When unstrained NiSi2 (Fm-3m) is measured, the volume is 13.17 Å³/atom (diffraction). When fluorite-type NiSi2 (-0.75% uniaxial strain along [001]) is calculated with r2SCAN meta-GGA, the volume per atom is 13.0 Å³ per atom.